DFT results

tetragonal ZrSr2O2Te2 in I4/mmm by DFT-HSE06 -> volume 23.2 Å³/atom
AlB2-type CrB2 by DFT-r2SCAN -> volume 7.8 Å³/atom [lab value: volume = 7.82 Å³/atom (diffraction)]
orthorhombic InMgSr in Pnma by DFT-r2SCAN -> volume 30.5 Å³/atom
tetragonal CoMg3Sc2 in P4/mmm by DFT-r2SCAN -> volume 20.5 Å³/atom
monoclinic In2Sr2O5 in C2/m by DFT-r2SCAN -> volume 14.8 Å³/atom [lab value: In2Sr2O5 (Ima2): volume = 15.46 Å³/atom (diffraction)]
trigonal WVSi2C4 in P3m1 by AM05 -> volume 11.0 Å³/atom
monoclinic FeHf2Ge2 in C2/m by DFT-r2SCAN -> volume 16.7 Å³/atom
monoclinic AlScCaSiO6 in C2 by DFT-r2SCAN -> volume 11.7 Å³/atom